Ba₅B₄O₁₀F₂ in #15, Be_B defect (site 2 of 2), 1 out of 8 by LDA => calculated largest eigenvalue gap in the neighborhood of the Fermi level 3.760 eV, calculated highest occupied to lowest unoccupied eigenvalue gap 0.679 eV
Hg₄CdMg₂Te₇ in #8 by HSE => calculated largest eigenvalue gap in the neighborhood of the Fermi level 0.581 eV, calculated highest occupied to lowest unoccupied eigenvalue gap 0.581 eV
Mo₃WSe₆Te₂ in #6 by HSE => calculated largest eigenvalue gap in the neighborhood of the Fermi level 1.084 eV, calculated highest occupied to lowest unoccupied eigenvalue gap 1.084 eV
Sr2AlNbO6 in Fm-3m, Rb substituting for Sr, 1 in 8 by GGA-PBEsol => calculated largest eigenvalue gap in the neighborhood of the Fermi level 3.096 eV, calculated highest occupied to lowest unoccupied eigenvalue gap 0.000 eV
CuBS₂ in #122, In_B defect, 1 out of 8 by GGA-PBEsol => calculated largest eigenvalue gap in the neighborhood of the Fermi level 1.727 eV, calculated highest occupied to lowest unoccupied eigenvalue gap 1.727 eV; vs lab value: CuBS2 (I-42d): optical gap 3.61 eV (at an unstated temperature, by diffuse reflectance, on a powder)
CoCsC₄O₄ in #82 by HSE => calculated largest eigenvalue gap in the neighborhood of the Fermi level 5.065 eV, calculated highest occupied to lowest unoccupied eigenvalue gap 5.065 eV
MgZn2WO6 in R3 by AM05 => calculated largest eigenvalue gap in the neighborhood of the Fermi level 2.670 eV, calculated highest occupied to lowest unoccupied eigenvalue gap 2.670 eV
Ba₂NH in #164 by HSE => calculated largest eigenvalue gap in the neighborhood of the Fermi level 2.471 eV, calculated highest occupied to lowest unoccupied eigenvalue gap 2.471 eV